{"formula": "RbCl", "sg": "R-3m", "observed": "RbCl (Fm-3m): volume 35.60 Å³/atom (diffraction)", "xc": "PET-OMAD-S (machine-learned potential)", "V/N [A^3/atom]": 29}